First-principles data

Compound & Symmetry & System & measured & Theory & Remark & Result \\
\hline
fcc calcium & Fm-3m & biaxial ε∥ = -4.5%, (001) plane & unstrained Ca (Fm-3m): volume = 43.93 Å³/atom (298 K, diffraction) & r2SCAN & - & volume 41.3 Å³/atom \\
bcc sodium & - & - & density = 971 kg/m³ (293 K) & PBEsol & - & density 1.051 g/cm³ \\
ordered CdTe0.5S0.5 & Cm & - & - & PBEsol & doubtful & mean linear thermal expansion coefficient at 300 K 3.577 10⁻⁶/K \\
Rb2BaHgSb2 & Pmc21 & - & - & r2SCAN+rVV10 & - & formation energy -0.74 eV/atom \\
Hf4C3F2 & P-3m1 & - & - & r2SCAN+rVV10 & - & width of the hyperbolic range of photon energy 0.57 eV; chroma C* 19; lightness L* 62; redness a* 8; yellowness b* 18; least plasma energy over polarisations 0.27 eV \\
ordered Ge0.25Si0.75 & Pmn2_1 & biaxial ε∥ = -0.75%, (001) plane & - & HSE06@PBE & doubtful: the k-points may have missed a band edge, or a crossing of bands & calculated band gap 1.10 eV \\
Si5C3 & Cm & (010) surface, 8.0 Å film & - & vdW-DF-C09 & doubtful: the cells may differ in a second way, such as a distortion that only some of them made, so their differences needn't come from the stated change & density of states within about 0.2 eV of the Fermi level 0.087 states/eV per atom \\
TlBiTe2 & R-3m & - & - & LDA & - & formation energy -0.25 eV/atom \\